Computed values

At the r²SCAN+rVV10 level, As2S3 [Pnma] shows a dE_g/dP of -11.8 meV/GPa, a theoretical V(dE_g/dV) of 0.26 eV, a theoretical volume deformation potential of the minimum direct band gap of 0.38 eV and a bulk modulus of 22.4 GPa. Experiment gives As2S3 (P21/c) a pressure slope of the gap of -140 meV/GPa (from the optical gap). Experiment gives As2S3 (amorphous) a bulk modulus of 13 GPa. According to r²SCAN+rVV10, C20H24N2O14Rb2 [#2] has a dE_g/dP of -121 meV/GPa, a theoretical V(dE_g/dV) of 2.15 eV, a theoretical volume deformation potential of the minimum direct band gap of 1.01 eV and a bulk modulus of 17.8 GPa. At the r²SCAN level, BaSrZr2O6 [P4/mmm] shows a dE_g/dP of 15.2 meV/GPa, a theoretical V(dE_g/dV) of -2.50 eV, a theoretical volume deformation potential of the minimum direct band gap of -1.36 eV and a bulk modulus of 164 GPa. According to r²SCAN, Ba3Si6O12N2 [#147] has a dE_g/dP of 41.1 meV/GPa, a theoretical V(dE_g/dV) of -3.10 eV, a theoretical volume deformation potential of the minimum direct band gap of -4.06 eV and a bulk modulus of 75.5 GPa. At the r²SCAN level, Ti2Zr3Pb5O15 [#35] shows a dE_g/dP of -6.4 meV/GPa, a theoretical V(dE_g/dV) of 0.68 eV, a theoretical volume deformation potential of the minimum direct band gap of 2.38 eV and a bulk modulus of 106 GPa. According to r²SCAN+U, Sr3CrB3O9 [#148] has a dE_g/dP of 21.9 meV/GPa, a theoretical V(dE_g/dV) of -2.19 eV, a theoretical volume deformation potential of the minimum direct band gap of -2.46 eV, a normalized volume derivative of the magnetic moment, (V/M)(dM/dV) of 0.07 and a bulk modulus of 99.6 GPa. According to r²SCAN+rVV10, HgAg2SiTe2Se2 [#5] has a dE_g/dP of 180 meV/GPa, a theoretical V(dE_g/dV) of -6.13 eV, a theoretical volume deformation potential of the minimum direct band gap of -6.13 eV and a bulk modulus of 34.2 GPa. At the r²SCAN level, Sn2P2O12S [#9] shows a dE_g/dP of 160 meV/GPa, a theoretical V(dE_g/dV) of -8.11 eV, a theoretical volume deformation potential of the minimum direct band gap of -8.11 eV and a bulk modulus of 50.7 GPa. At the r²SCAN+rVV10 level, YRbTe2 [#194] shows a dE_g/dP of -74.7 meV/GPa, a theoretical V(dE_g/dV) of 2.36 eV, a theoretical volume deformation potential of the minimum direct band gap of 0.19 eV and a bulk modulus of 31.6 GPa. At the r²SCAN level, V2Mg3O8 [#166] shows a dE_g/dP of 1.0 meV/GPa, a theoretical V(dE_g/dV) of -0.12 eV, a theoretical volume deformation potential of the minimum direct band gap of -0.08 eV and a bulk modulus of 125 GPa. At the r²SCAN level, GaBiTeO6 [#149] shows a dE_g/dP of 14.0 meV/GPa, a theoretical V(dE_g/dV) of -2.05 eV, a theoretical volume deformation potential of the minimum direct band gap of -0.91 eV and a bulk modulus of 147 GPa. At the r²SCAN+rVV10 level, In3LaSe6 [#11] shows a dE_g/dP of 70.1 meV/GPa, a theoretical V(dE_g/dV) of -4.14 eV, a theoretical volume deformation potential of the minimum direct band gap of -4.02 eV and a bulk modulus of 59.0 GPa.